monoclinic Cu(IO3)2 in P2_1, No. 4, transition: Néel
functional: HSE06 fit to orders, Monte Carlo
Néel point from a fit to magnetic orders with the HSE06 hybrid functional: 2 K
experimental value: Néel temperature = 8 K (by magnetic susceptibility, on a powder)